Q: What does DFT (LDA) give for monoclinic AgCNS (pressure: 4 GPa)?
A: The volume is 14.3 Å³/atom.
In the lab, AgCNS (C2/c) at ambient pressure shows a volume of 18.00 Å³/atom (293 K, diffraction).

Task: estimate the r²SCAN+rVV10 result for In2Se4Sr (No. 66).
Answer: hole mass (along b) 0.51 m_e, hole mass (along c) 1.0 m_e and hole mass (along a) 1.3 m_e

Task: estimate the r²SCAN with HSE06 band edges result for O-site N in LuGG garnet.
Answer: emission width at 300 K (electron capture at charge 0) 0.67 eV

Q: What does DFT-HSE06 give for Br5ClK2Mo (No. 5)?
A: The sizes of the largest moments within atomic spheres (Mo) is 1.39 μB.

Q: What does DFT-r2SCAN give for dolomite-type MgCd(CO3)2 (R-3)?
A: The energy of formation is -1.87 eV/atom.

Q: What does MACE-MPA-0 (machine-learned potential) give for AuBa2Zn (No. 156)?
A: The shear modulus (Hill average) is 6.43 GPa, the Young's modulus (Hill average) is 16.72 GPa, the elastic constant C11 is 23.04 GPa, the elastic constant C12 is 9.15 GPa, the elastic constant C13 is 8.53 GPa and the elastic constant C33 is 27.90 GPa.

Q: What does DFT-r2SCAN give for the neutral Ti vacancy in tetragonal barium metatitanate (No. 99) (titanium chemical potential at its upper limit)?
A: The defect formation energy is 13.54 eV.

Task: estimate the DFT-r2SCAN result for La2Sn2O7 (Fd-3m).
Answer: static permittivity 16.7

Task: estimate the DFT-r2SCAN result for GeIn2K2O6 (No. 12).
Answer: electrons per atom (filled shells, K 3p) 5.9, band centre from the valence band top (filled shells, K 3p) -12.16 eV, electrons per atom (filled shells, In 5s) 0.6, band centre from the valence band top (filled shells, In 5s) -4.33 eV, electrons per atom (filled shells, In 5p) 0.7 and band centre from the valence band top (filled shells, In 5p) -2.69 eV

Task: estimate the DFT-r2SCAN result for GeNb2Ta2V7 (No. 164).
Answer: volume 15.0 Å³/atom

Task: estimate the DFT-HSE06 result for Ni7O24P6Tl4 (No. 8).
Answer: sizes of the largest moments within atomic spheres (Ni) 1.74 μB

Q: What does r²SCAN+SOC give for Se4Tl3V (No. 217)?
A: The undoped conductivity over relaxation time (900 K) is 0.00066 ×10¹⁸ per Ω m s.

Q: What does HSE06+BSE give for C2H6Zn (No. 14)?
A: The binding energy of the lowest direct exciton is 1.387 eV, the energy of the lowest bright exciton is 4.619 eV and the refractive index at 589 nm with excitons is 1.850.

Q: What does DFT-r2SCAN give for IrNi (No. 62)?
A: The energy of formation is 0.04 eV/atom.

Q: What does r²SCAN+rVV10 give for RbPbScCl6 (P-31c)?
A: The quadrupole coupling size (Cl) is 10.1 MHz and the highest NQR line (Cl) is 5.37 MHz.

Q: What does r²SCAN+U+rVV10 give for Br7CrTl4 (No. 12)?
A: The states at the Fermi level is 0.16 per eV per atom.

Q: What does DFT-r2SCAN give for Ge4Ir (No. 152) (-4.5% isotropic strain within the (0001) plane)?
A: The strain normal to the (0001) plane is 2.948 %.

Task: estimate the r²SCAN, from the Fermi surface result for PtTeY4 (No. 62).
Answer: mean plasma frequency 2.06 eV

Task: estimate the r²SCAN+rVV10 and r²SCAN result for Ag2CdSe2SiTe2 (No. 5) (remark: signs depend on the cell's orientation).
Answer: piezoelectric strain coefficient (d14) -5.5 pC/N, piezoelectric strain coefficient (d16) 9.0 pC/N, piezoelectric strain coefficient (d21) 4.9 pC/N, piezoelectric strain coefficient (d22) 0.7 pC/N, piezoelectric strain coefficient (d23) -4.9 pC/N and piezoelectric strain coefficient (d25) -5.6 pC/N

Task: estimate the DFT-r2SCAN result for GaGeSnY2 (No. 59).
Answer: field gradient Vzz (Sn) -20.1 ×10²¹ V/m², field gradient's asymmetry (Sn) 0.74, field gradient Vzz (Ge) -10.5 ×10²¹ V/m², field gradient's asymmetry (Ge) 0.75, quadrupole coupling size (Ge) 50.0 MHz and highest NQR line (Ge) 7.94 MHz

Task: estimate the DFT-r2SCAN result for 119Sn Mössbauer spectroscopy of AgLaSn (No. 194).
Answer: isomer shift against CaSnO3 or SnO2 (Sn) 1.74 mm/s, quadrupole splitting (Sn) 0.39 mm/s, field gradient Vzz (Sn) -4.76 ×10²¹ V/m² and field gradient's asymmetry (Sn) 0.00

Task: estimate the DFT-r2SCAN result for PdCu3Ga3 (P63/m).
Answer: mean Bader charge (Pd) -0.67 e, mean Bader charge (Cu) -0.05 e and mean Bader charge (Ga) 0.28 e

Task: estimate the r²SCAN+rVV10 result for vanadium(IV) sulfide (No. 166).
Answer: states at the Fermi level 0.16 per eV per atom

Task: estimate the DFT-r2SCAN result for Ga-site Pb (next to 4 Sb) in AlAsGa3Sb3 (No. 25) (substituted fraction x = 1/12).
Answer: calculated widest gap near the Fermi level 0.318 eV and calculated gap between filled and empty levels 0.000 eV

Q: What does DFT-PBEsol give for AgCo4Nb2W (No. 47)?
A: The calculated band gap is 0.00 eV.

Task: estimate the DFT-r2SCAN result for Cu2Ti (No. 63) (T = 600 K).
Answer: frequency below which heat is carried (50%) 96 cm-1 and frequency below which heat is carried (90%) 180 cm-1

Task: estimate the r²SCAN+rVV10 result for CdCl6KPd (No. 5).
Answer: nearest neighbours (Pd–Cl) 2.33 Å, nearest neighbours (Cd–Cl) 2.55 Å and nearest neighbours (K–Cl) 3.07 Å

Q: What does r²SCAN+U give for Cs4NaO12Pu3 (No. 87)?
A: The net moment is 0.25 μB/atom.

Q: What does DFT-r2SCAN give for Y3AuO6 (P-1)?
A: The gap slope with pressure is 20.8 meV/GPa, the calculated gap slope with log volume is -3.11 eV, the calculated least direct gap slope with log volume is -2.43 eV and the hydrostatic bulk modulus is 150 GPa.

Q: What does DFT-r2SCAN give for the (211) surface of inverse perovskite OPbSr3?
A: The adsorption energy of whole NH3 in r2SCAN is -0.79 eV.

Q: What does DFT-r2SCAN give for Cu4Te4Ti (No. 121)?
A: The volume is 23.8 Å³/atom.

Task: estimate the r²SCAN+rVV10 with HSE06 band edges result for a film of SrCl2 (111) on SiC (110) [F-43m].
Answer: valence offset (film less substrate) -2.17 eV and conduction offset (film less substrate) 2.25 eV